Calculated properties

beta-lithium sulphate (Li2SO4) [P21/c, monoclinic] by r2SCAN → entropy of lattice vibrations at 50 K 7.7 J/(mol K), entropy of lattice vibrations at 100 K 28.0 J/(mol K), entropy of lattice vibrations at 200 K 71.4 J/(mol K), entropy of lattice vibrations at 298 K 109.9 J/(mol K), entropy of lattice vibrations at 600 K 202.3 J/(mol K), entropy of lattice vibrations at 1000 K 282.8 J/(mol K) [measured: standard entropy 115.1 J/(mol K) (298.15 K, evaluated compilation)]